HfNbMn3Ge [P63mc], double counting: fixed, bands: r2scan, kelvin: 600
functional: r²SCAN+DMFT at 600 K with a fixed double counting, paramagnetic
calculated paramagnetic-phase band gap from dynamical mean-field theory: 0.0 eV
largest PM-state long-lived site magnetic moment along one axis calculated with DMFT: 1.21 μB
largest unscreened (instantaneous) local moment along one axis within DMFT: 2.33 μB

FeGe [C2/m], double counting: fixed, kelvin: 600
functional: r²SCAN+DMFT at 600 K with a fixed double counting, paramagnetic
calculated paramagnetic-phase band gap from dynamical mean-field theory: 0.0 eV
largest PM-state long-lived site magnetic moment along one axis calculated with DMFT: 1.27 μB
largest unscreened (instantaneous) local moment along one axis within DMFT: 2.09 μB
experiment: FeGe (hexagonal kagome (CoSn type), P6/mmm): band gap 0 eV (metallic, no gap)

KTiO$_{2}$ [R-3m], double counting: following, bands: r2scan, kelvin: 600
functional: r²SCAN+DMFT at 600 K, paramagnetic
calculated paramagnetic-phase band gap from dynamical mean-field theory: 0.0 eV
largest PM-state long-lived site magnetic moment along one axis calculated with DMFT: 0.63 μB
largest unscreened (instantaneous) local moment along one axis within DMFT: 1.32 μB

La$_{9}$Cr$_{2}$Ti$_{4}$N$_{18}$ [C2/m], double counting: fixed, bands: r2scan, kelvin: 600
functional: r²SCAN+DMFT at 600 K with a fixed double counting, paramagnetic
calculated paramagnetic-phase band gap from dynamical mean-field theory: 0.0 eV
mass renormalisation factor within DMFT: 1.24
largest PM-state long-lived site magnetic moment along one axis calculated with DMFT: 0.37 μB
largest unscreened (instantaneous) local moment along one axis within DMFT: 1.77 μB

Li$_{2}$V$_{3}$AlC$_{28}$S$_{8}$ [R-3], double counting: fixed, bands: pbesol, kelvin: 600
functional: PBEsol+DMFT at 600 K with a fixed double counting, paramagnetic
calculated paramagnetic-phase band gap from dynamical mean-field theory: 0.0 eV
mass renormalisation factor within DMFT: 1.87
γ per formula unit (DMFT): 66.0 mJ/(mol K²)
largest PM-state long-lived site magnetic moment along one axis calculated with DMFT: 0.85 μB
largest unscreened (instantaneous) local moment along one axis within DMFT: 1.93 μB

Ti5Ga3O [P63/mcm]
functional: r²SCAN+DMFT at 600 K with a fixed double counting, paramagnetic
calculated paramagnetic-phase band gap from dynamical mean-field theory: 0.0 eV
mass renormalisation factor within DMFT: 1.24
instantaneous on-site magnetic moment m$_{inst}$ (DMFT): 1.598 μB
long-lived local magnetic moment (DMFT): 0.17 μB

NiPd$_{3}$Si$_{4}$ [P2$_{1}$/m]
functional: PBEsol+DMFT at 600 K with a fixed double counting, paramagnetic
calculated paramagnetic-phase band gap from dynamical mean-field theory: 0.0 eV
mass renormalisation factor within DMFT: 1.06
γ per formula unit (DMFT): 5.4 mJ/(mol K²)
largest unscreened (instantaneous) local moment along one axis within DMFT: 0.98 μB
largest PM-state long-lived site magnetic moment along one axis calculated with DMFT: 0.04 μB

FePdAl2 [Fm-3m], double counting: fixed, bands: pbesol, kelvin: 600
functional: PBEsol+DMFT at 600 K with a fixed double counting, paramagnetic
calculated paramagnetic-phase band gap from dynamical mean-field theory: 0.0 eV
mass renormalisation factor within DMFT: 2.41
γ per formula unit (DMFT): 13.8 mJ/(mol K²)
largest PM-state long-lived site magnetic moment along one axis calculated with DMFT: 0.82 μB
largest unscreened (instantaneous) local moment along one axis within DMFT: 1.80 μB

NiPt$_{5}$In$_{2}$ [I4/mmm], double counting: fixed, kelvin: 600
functional: PBEsol+DMFT at 600 K with a fixed double counting, paramagnetic
calculated paramagnetic-phase band gap from dynamical mean-field theory: 0.0 eV
mass renormalisation factor within DMFT: 1.80
γ per formula unit (DMFT): 29.9 mJ/(mol K²)
largest PM-state long-lived site magnetic moment along one axis calculated with DMFT: 0.60 μB
largest unscreened (instantaneous) local moment along one axis within DMFT: 1.04 μB

Sc$_{3}$CoAs$_{2}$ [Pnma]
functional: PBEsol+DMFT at 600 K with a fixed double counting, paramagnetic
calculated paramagnetic-phase band gap from dynamical mean-field theory: 0.0 eV
mass renormalisation factor within DMFT: 1.07
γ per formula unit (DMFT): 6.2 mJ/(mol K²)
largest unscreened (instantaneous) local moment along one axis within DMFT: 1.38 μB
largest PM-state long-lived site magnetic moment along one axis calculated with DMFT: 0.08 μB

Ni3S4 [Fd-3m], double counting: fixed, kelvin: 600
functional: PBEsol+DMFT at 600 K with a fixed double counting, paramagnetic
calculated paramagnetic-phase band gap from dynamical mean-field theory: 0.0 eV
mass renormalisation factor within DMFT: 1.30
γ per formula unit (DMFT): 14.5 mJ/(mol K²)
largest PM-state long-lived site magnetic moment along one axis calculated with DMFT: 0.10 μB
largest unscreened (instantaneous) local moment along one axis within DMFT: 1.13 μB

Heusler Pd$_{2}$TiSn [Fm-3m], double counting: fixed, bands: pbesol, kelvin: 600
functional: PBEsol+DMFT at 600 K with a fixed double counting, paramagnetic
calculated paramagnetic-phase band gap from dynamical mean-field theory: 0.0 eV
mass renormalisation factor within DMFT: 1.23
γ per formula unit (DMFT): 6.2 mJ/(mol K²)
largest PM-state long-lived site magnetic moment along one axis calculated with DMFT: 0.23 μB
largest unscreened (instantaneous) local moment along one axis within DMFT: 1.64 μB